According to r²SCAN+D3(BJ), AgSe₂NbO₇ [Cmcm] has a lattice constant a of 10.74 Å, a lattice constant b of 7.776 Å and a lattice constant c of 7.291 Å. Experiment gives AgSe2NbO7 (Cmcm) a = 10.813, b = 7.792, c = 7.363 Å (293 K, diffraction, on the paper's own axes).

At the r²SCAN+U level, LiSrFeF₆ [P2₁/c] shows a gap slope with pressure of -1.4 meV/GPa, a calculated gap slope with log volume of 0.08 eV, a calculated least direct gap slope with log volume of 0.08 eV, a log moment slope with log volume of 0.00 and a hydrostatic bulk modulus of 56.9 GPa.

According to DFT (r2SCAN), LaAgInGa₂ [I-4m2] has a quadrupole coupling size (Ga) of 5.07 MHz and a highest NQR line (Ga) of 2.54 MHz.

According to r²SCAN+rVV10, TlAgScCl₆ [C2] has an electrons per atom (filled shells, Cl 3p) of 5.4 and a band centre from the valence band top (filled shells, Cl 3p) of -2.29 eV.